Computed values

## Ruddlesden-Popper Ba2ZrO4
the RPA on the volume (on PBEsol's orbitals) results
volume by the RPA: 16.88 Å³ per atom
experiment: volume 17.16 Å³/atom (diffraction)

## KLaTe2 in R-3m, no. 166
the RPA on the volume (on PBEsol's orbitals) results
volume by the RPA: 38.34 Å³ per atom
experiment: volume 38.36 Å³/atom (diffraction)

## Na3MgNbO5 in C2/m
the RPA on the volume (on PBEsol's orbitals) results
volume by the RPA: 11.37 Å³ per atom

## HgB2S4 in I-4, no. 82
the RPA on the volume (on PBEsol's orbitals) results
volume by the RPA: 17.03 Å³ per atom

## Li8Sb2O9 in P-1, no. 2
the RPA on the volume (on PBEsol's orbitals) results
volume by the RPA: 9.63 Å³ per atom

## Cs2CeI6 in Fm-3m
the RPA on the volume (on PBEsol's orbitals) results
volume by the RPA: 44.69 Å³ per atom

## Cu2GaBSe4 in I-4, no. 82
the RPA on the volume (on PBEsol's orbitals) results
volume by the RPA: 19.26 Å³ per atom

## Fr2ZrAs2 in Ibam, no. 72
the RPA on the volume (on PBEsol's orbitals) results
volume by the RPA: 41.23 Å³ per atom

## FrLiMgI4 in I222, no. 23
the RPA on the volume (on PBEsol's orbitals) results
volume by the RPA: 45.16 Å³ per atom

## Cs2Po in P-62m, no. 189
the RPA on the volume (on PBEsol's orbitals) results
volume by the RPA: 54.33 Å³ per atom

## cubic Pb2MgTeO6
the RPA on the volume (on PBE's orbitals) results
volume by the RPA: 12.68 Å³ per atom
experiment: volume 12.79 Å³/atom (diffraction)

## Sr2(CN2)Br2 in C2/m, no. 12
the RPA on the volume (on PBEsol's orbitals) results
volume by the RPA: 22.64 Å³ per atom

## NaCdVO4 in Cmcm, no. 63
the RPA on the volume (on PBEsol's orbitals) results
volume by the RPA: 13.50 Å³ per atom
experiment: volume 13.19 Å³/atom (diffraction)

## Fr2PoI4Br2 in I4/mmm, no. 139
the RPA on the volume (on PBEsol's orbitals) results
volume by the RPA: 43.44 Å³ per atom